Within the RPA on formation and cohesion (on r²SCAN's orbitals), cubic Mn2VGa in Fm-3m, no. 225 (remark: from α-Mn) is found to have a RPA formation energy of -0.199 eV/atom. Within the RPA on formation and cohesion (on r²SCAN's orbitals), Ba2Nb5O9 in P4/mmm is found to have a RPA formation energy of -2.76 eV/atom and an atomisation energy per atom within the random phase approximation (RPA) of 6.54 eV/atom. Within the RPA on formation and cohesion (on r²SCAN's orbitals), tetragonal CuMg2InSe4 in I-42m, no. 121 is found to have a RPA formation energy of -1.028 eV/atom and an atomisation energy per atom within the random phase approximation (RPA) of 3.27 eV/atom. Measurements on YGa2 (P6/mmm) find a formation enthalpy of -204 kJ/mol (by direct synthesis calorimetry). Within the RPA on formation and cohesion (on r²SCAN's orbitals), hexagonal YGa2 in P6/mmm, no. 191 is found to have a RPA formation energy of -0.74 eV/atom and an atomisation energy per atom within the random phase approximation (RPA) of 3.98 eV/atom.